{"formula": "sodium zinc aluminum fluoride Na₂ZnAlF₇", "sg": "Imma", "xc": "a hybrid's calculation of manganese's light (HSE06 ΔSCF on r2SCAN+U's structure, scaled to measurement)", "energy of Mn²⁺'s emission [eV]": 2.1}